Simulation summary

Calculations on Al5RhTi (space group P4/mmm) with DFT (r2SCAN) yield an energy above the ground-state hull of 23 meV atom⁻¹, a cohesion energy of 4.62 eV per atom, a total DOS at the Fermi energy of 0.36 per eV per atom, a bare Sommerfeld coefficient of 5.88 mJ/(mol K²) and a density of 4.24 g/cm^3. With r2SCAN+rVV10, we obtain for amorphous LaAlZrON (20.7 at.% La, 13.8 at.% Al, 6.1 at.% Zr, 49.8 at.% O and 9.5 at.% N) (remark: a learned potential made the glass) a phonon entropy S_ph (T = 300 K) of 2.56 k_B per atom and a phonon zero-point energy of 65.7 meV atom⁻¹. With PBEsol+DMFT, we obtain for Rh2Cr (space group Cmcm) a Sommerfeld constant of 7.800 mJ/(mol K²). With DFT (r2SCAN), we obtain for InPd6Ge (space group P4/mmm) an energy above the ground-state hull of 62 meV atom⁻¹, a cohesion energy of 4.27 eV per atom, a total DOS at the Fermi energy of 0.67 per eV per atom, a bare Sommerfeld coefficient of 12.64 mJ/(mol K²) and a density of 11.14 g/cm^3. Calculations on TeSe3O (space group P1) with r2SCAN+rVV10, harmonic, at constant volume yield a lattice specific heat at 298 K in the harmonic approximation (r2SCAN) of 113.5 J/(mol K). Calculations on TlV3O8 (space group P21/m) with DFT (r2SCAN) yield a vibrational entropy at 50 K of 38 J/(mol K), a vibrational entropy at 100 K of 88 J/(mol K), a vibrational entropy at 200 K of 182 J/(mol K), a vibrational entropy at 298 K of 262 J/(mol K), a vibrational entropy at 600 K of 436 J/(mol K) and a vibrational entropy at 1000 K of 578 J/(mol K). Calculations on LiPtTi4 (space group P4/mmm) with PBEsol+DMFT yield a Sommerfeld constant of 9.576 mJ/(mol K²). Calculations on PtCo5NbTi (space group Pmm2) with PBEsol+DMFT yield a Sommerfeld constant of 24.424 mJ/(mol K²). With DFT (r2SCAN), we obtain for hcp Au an energy above the ground-state hull of 7 meV atom⁻¹, a cohesion energy of 3.42 eV per atom, a total DOS at the Fermi energy of 0.28 per eV per atom, a bare Sommerfeld coefficient of 0.66 mJ/(mol K²), a density of 18.61 g/cm^3 and a ΔH_f (incl. SOC) of 0.008 eV per atom. Measurements on Au (Fm-3m) find a cohesive energy of 3.9 eV per atom (sublimation energy) and a Sommerfeld coefficient of 0.69 mJ/(mol K²) (from the low-temperature heat capacity). Measurements on Au (phase not stated) find a density of 19460 kg/m³ (100 K). Calculations on Ni4Zr2ScGe2Si2 (space group Immm) with DFT (r2SCAN) yield an energy above the ground-state hull of 2 meV atom⁻¹, a cohesion energy of 5.50 eV per atom, a total DOS at the Fermi energy of 0.57 per eV per atom, a bare Sommerfeld coefficient of 14.7 mJ/(mol K²) and a density of 6.89 g/cm^3. Calculations on Mn2YGe2 (space group I4/mmm) with DFT (r2SCAN) yield an energy above the ground-state hull of 0.0 meV atom⁻¹, a cohesion energy of 4.26 eV per atom, a total DOS at the Fermi energy of 0.48 per eV per atom, a bare Sommerfeld coefficient of 5.70 mJ/(mol K²) and a density of 6.31 g/cm^3. When it is measured, the density is 6.63 g/cm³ (ThCr2Si2 type, powder, 293 K, from lattice constants, neutron diffraction). With DFT (r2SCAN), we obtain for CrAlLa3S7 (space group P21) a vibrational entropy at 50 K of 38 J/(mol K), a vibrational entropy at 100 K of 120 J/(mol K), a vibrational entropy at 200 K of 265 J/(mol K), a vibrational entropy at 298 K of 370 J/(mol K), a vibrational entropy at 600 K of 569 J/(mol K) and a vibrational entropy at 1000 K of 719 J/(mol K). Calculations on scheelite-type VScO4 with DFT (PBEsol) yield a direction-averaged CLTE at 300 K of 6.712 ×10⁻⁶ K⁻¹, an average Grüneisen parameter at 300 K of 1.158, a heat capacity at 300 K under constant pressure of 111.00 J/(mol K) and a S at 298.15 K of 102.96 J/(mol K). In the lab, VScO4 (zircon, I41/amd) shows a linear thermal expansion coefficient of 12.95 10⁻⁶/K (along c, 293 to 1473 K, high-temperature XRD). With PBEsol+DMFT, we obtain for LiTiPtGa (space group P4/nmm) a Sommerfeld constant of 3.832 mJ/(mol K²). With r2SCAN+rVV10, we obtain for amorphous SiAlMgBON (25.2 at.% Si, 6.2 at.% Al, 5.4 at.% Mg, 4.5 at.% B, 32.3 at.% O and 26.4 at.% N) (remark: a learned potential made the glass) a phonon entropy S_ph (T = 300 K) of 1.47 k_B per atom and a phonon zero-point energy of 105 meV atom⁻¹. Calculations on ordered Cs0.5Li0.5Br (space group P4/nmm) with r2SCAN+rVV10 yield a constant-volume heat capacity at 50 K of 27.4 J/(mol K), a constant-volume heat capacity at 100 K of 38.6 J/(mol K), a constant-volume heat capacity at 200 K of 45.8 J/(mol K), a constant-volume heat capacity at 298 K of 47.8 J/(mol K), a constant-volume heat capacity at 600 K of 49.4 J/(mol K) and a constant-volume heat capacity at 1000 K of 49.6 J/(mol K). Calculations on MgInGaS4 (space group I-4) with DFT (r2SCAN) yield a vibrational entropy at 50 K of 22.4 J/(mol K), a vibrational entropy at 100 K of 65.1 J/(mol K), a vibrational entropy at 200 K of 143.5 J/(mol K), a vibrational entropy at 298 K of 202.3 J/(mol K), a vibrational entropy at 600 K of 317.1 J/(mol K) and a vibrational entropy at 1000 K of 404.6 J/(mol K). Calculations on Cu4BaSe3 (space group Cmcm) with r2SCAN, harmonic yield an upper-to-lower edge frequency ratio of the lowest phonon band gap (r2SCAN, 1 if no gap) of 1.03, a zero-point energy (r2SCAN) of 21.5 meV atom⁻¹ and an entropy of lattice vibrations at 298 K at the r2SCAN level of 348.8 J/(mol K). With PBEsol+DMFT, we obtain for Co2ZrSiGe (space group Cmmm) (1 + 1 superlattice) a Sommerfeld constant of 8.765 mJ/(mol K²). With DFT (r2SCAN), we obtain for Nb3Se4 (space group P63/m) a heat capacity at constant pressure (T = 300 K) of 166.6 J/(mol K), a specific heat capacity at 300 K of 0.280 J/(g K) and an electronic contribution to the heat capacity of 2.1 J/(mol K). Calculations on Bi3GaIn4 (space group C2/m) with r2SCAN+rVV10 yield an energy above the ground-state hull of 91 meV atom⁻¹, a cohesion energy of 2.60 eV per atom, a total DOS at the Fermi energy of 0.43 per eV per atom, a bare Sommerfeld coefficient of 8.16 mJ/(mol K²), a density of 8.57 g/cm^3 and a ΔH_f (incl. SOC) of 0.059 eV per atom. Calculations on Ta3MoN2 (space group P3m1) with PBEsol+DMFT yield a Sommerfeld constant of 7.782 mJ/(mol K²). With PBEsol+DMFT, we obtain for Ni2TeSe6 (space group P-31m) a Sommerfeld constant of 14.814 mJ/(mol K²). Calculations on Pd6Hf5Mg (space group Immm) with DFT (r2SCAN) yield an energy above the ground-state hull of 59 meV atom⁻¹, a cohesion energy of 5.48 eV per atom, a total DOS at the Fermi energy of 0.70 per eV per atom, a bare Sommerfeld coefficient of 19.8 mJ/(mol K²), a density of 11.91 g/cm^3 and a ΔH_f (incl. SOC) of -0.637 eV per atom.